Computed values

Formula, Symmetry, System, Method, Remark, Result, measured
Te2As2Se, -, "Sb-for-Te substitution (Sb_Te) in a sheet, substitution level 1/24", DFT-r2SCAN, -, calculated HOMO-LUMO gap 0.000 eV, -
tetragonal NdIrSi3, No. 107, -, DFT-r2SCAN, doubtful: it includes the strain energy of another functional's geometry, ΔH_f -0.88 eV/atom, -
monoclinic SrCa3Sn4O12, No. 6, -, DFT-r2SCAN, signs depend on the cell's orientation, lattice contribution to the linear electro-optic coefficient r11 -0.14 pm/V; lattice contribution to the linear electro-optic coefficient r62 0.19 pm/V; lattice contribution to the linear electro-optic coefficient r51 0.12 pm/V; lattice contribution to the linear electro-optic coefficient r42 0.06 pm/V; lattice contribution to the linear electro-optic coefficient r31 0.09 pm/V; lattice contribution to the linear electro-optic coefficient r53 0.06 pm/V, -
hexagonal Ca4N2ClI, No. 187, at 8 GPa, DFT-HSE06, -, a 3.605 Å; c-axis lattice parameter 13.33 Å; ρ 3.882 g/cm³; mean NN distance 2.544 Å; minimum first-shell distance around Ca 2.394 Å; longest center-to-vertex distance in the Ca coordination polyhedron 2.395 Å, -
2H-TaS2, No. 194, -, r2SCAN+rVV10, -, ⟨q_Bader⟩(Ta) 1.86 e; ⟨q_Bader⟩(S) -0.93 e, -
Ag3AsO4, R3c, -1% uniaxial strain along [11-20], DFT-HSE06, -, calculated E_g 1.29 eV, "unstrained Ag3AsO4 (P-43n): band gap 1.55 eV (powder, diffuse reflectance)"
orthorhombic Mg2InVN4, No. 31, -, DFT-r2SCAN, -, electron effective mass along [100] 1.7 m₀; electron mass parallel to the b-axis 6.5 m₀; electron effective mass along [001] 7.4 m₀, -
orthorhombic Ag3RhF8, No. 21, -, DFT-r2SCAN, has imaginary modes; without LO-TO splitting, maximum zone-center phonon frequency (no LO-TO splitting) 555 cm^-1, -
monoclinic HfRhPt4, No. 12, -, DFT-r2SCAN, -, Hf quadrupolar asymmetry parameter η_Q 0.72; V_zz(Rh) 2.76 ×10²¹ V/m²; Rh quadrupolar asymmetry parameter η_Q 0.47, -
beta-BaCu2S2, -, -, "HSE06, with r2SCAN's spin-orbit correction", -, calculated band-gap energy (E_g) in the PV cell 1.44 eV, BaCu2S2 (phase not stated): band gap 2.3 eV
"Al(111) [Fm-3m]/CoSi(110) [P2_13] stack, coincidence cell 4", -, -, r2SCAN+rVV10, -, interfacial work of separation 2.30 J m⁻²; minimum atom–atom distance between film and substrate 2.34 Å; work function of Al minus that of CoSi -0.927 eV, -
monoclinic BaSrMgTeO6, No. 8, -, DFT-PBEsol, without LO-TO splitting, maximum zone-center phonon frequency (no LO-TO splitting) 734 cm^-1, -
antifluorite Na2S, Fm-3m, Ca on Na's site, DD-RSH-CAM, -, (+/0) CTL above the VBM 4.83 eV; (+/0) CTL below the CBM 0.11 eV, -
cubic Ba2HF3, No. 224, -, DFT-r2SCAN, -, ΔH_f -3.29 eV/atom, -
trigonal Zr3TiMn8, No. 156, -, DFT-r2SCAN, -, 4d-projected local density of states at the Fermi level per eV per zirconium atom 0.48; 3d-projected local density of states at the Fermi level per eV per titanium atom 0.63; 3d-projected local density of states at the Fermi level per eV per manganese atom 0.33, -
tetragonal TlCePa2O8, No. 119, -, DFT-r2SCAN, -, calculated band gap in the presence of spin-orbit coupling 0.00 eV, -
monoclinic BaZnSn2S6, No. 15, -, r2SCAN+rVV10, -, number of electrons in occupied 5p states per Sn atom 1.9; number of electrons in occupied 3p states per S atom 4.8; barycentre of the filled part of the S 3p band referenced to the valence band edge E_v -2.15 eV, -
β-Si3N4, -, C-for-Si substitution paired with a Mg-for-Si substitution (C_Si–Mg_Si), DFT-HSE06, some electrons of C_Si–Mg_Si(-4) may be the host's own; C_Si–Mg_Si(-4) may not be converged, complex binding energy (positive = bound) for C_Si^2- + Mg_Si^2- ⇌ (C_Si-Mg_Si)^4- -1.02 eV, -
tetragonal SnO, -, -, r2SCAN+rVV10, -, "CIELAB lightness 62; CIELAB a* -2; CIELAB b* (+ yellow, − blue) -6; CIELAB chroma C* 6", -
orthorhombic Ba3SrO4 (130), No. 65, "terminated by half a layer of Ba, with O beneath", DFT-r2SCAN, -, surface energy per unit area 0.67 J m⁻², -
ZrNI, R-3m, -, r2SCAN+rVV10, -, ⟨q_Bader⟩(Zr) 2.28 e; ⟨q_Bader⟩(N) -1.70 e; ⟨q_Bader⟩(I) -0.58 e, -
Nd2MgZnSb2O2, P-4m2, -, DFT-HSE06, -, ρ 6.34 g/cm³; energy above the convex hull of competing phases 94 meV/atom, -
cubic HfPdAgIn, No. 216, -, DFT-r2SCAN, -, density of states at the Fermi energy 0.36 per eV per atom, -
cubic Rb2PaWO6, No. 225, -, DFT-r2SCAN, -, magnetic moment per atom 0.10 μB per atom, -
ScHf2NiIr2Al3, Amm2, -, DFT-r2SCAN, -, "unscreened Drude plasma energy 3.81 eV; minimum principal-axis bare plasma energy ħω_p,min 2.38 eV; ħω of the lowest plasmon 17.31 eV; solar absorptance at zero transmittance 43 %; daylight transmission at 10 nm thickness 23 %; bandwidth of hyperbolic dispersion 0.00 eV", -
monoclinic Au2GeSe3, No. 8, -, DFT-PBEsol, without LO-TO splitting, maximum zone-center phonon frequency (no LO-TO splitting) 240 cm^-1, -
hexagonal LaNiSb, No. 187, -, DFT-r2SCAN, -, Ni NQCC (absolute value) 24.8 MHz; Ni NQR frequency ν_NQR (highest line) 12.4 MHz; V_zz(Sb) -4.61 ×10²¹ V/m²; Sb quadrupolar asymmetry parameter η_Q 0.00; Sb NQCC (absolute value) 60.5 MHz; Sb NQR frequency ν_NQR (highest line) 18.2 MHz, -
Ir(111) bonded to corundum-structured In2O3(0001), -, -, r2SCAN+rVV10, -, film–substrate separation 2.36 Å, -
orthorhombic Cu(O2)(SeO3), No. 19, -, DFT-r2SCAN, -, number of electrons in occupied 3d states per Cu atom 9.2; barycentre of the filled part of the Cu 3d band referenced to the valence band edge E_v -2.25 eV; number of electrons in occupied 4p states per Se atom 2.1; barycentre of the filled part of the Se 4p band referenced to the valence band edge E_v -4.85 eV; number of electrons in occupied 2p states per O atom 4.5; barycentre of the filled part of the O 2p band referenced to the valence band edge E_v -3.80 eV, -
tetragonal CdZnSe2, No. 115, for T = 300 K, r2SCAN+rVV10, -, heat-carrier mean free path (median) 96 nm; median group velocity v_g of the heat carriers 1.9 km/s; median phonon lifetime (heat-carrying modes) 51 ps, -
orthorhombic Ca3MgO4, No. 65, uniaxial strain ε = -0.8% along [001], DFT-PBEsol, -, "softest optical mode frequency at q = 0 (negative if unstable) 153.1 cm^-1; relative permittivity ε_r (electronic contribution, averaged over directions) 3.799; directionally averaged long-wavelength refractive index 1.949", -
orthorhombic TiSi3O8, No. 65, -, PET-MAD-S 1.6 (machine-learned potential), -, average volume per atom 8.4 A^3/atom, -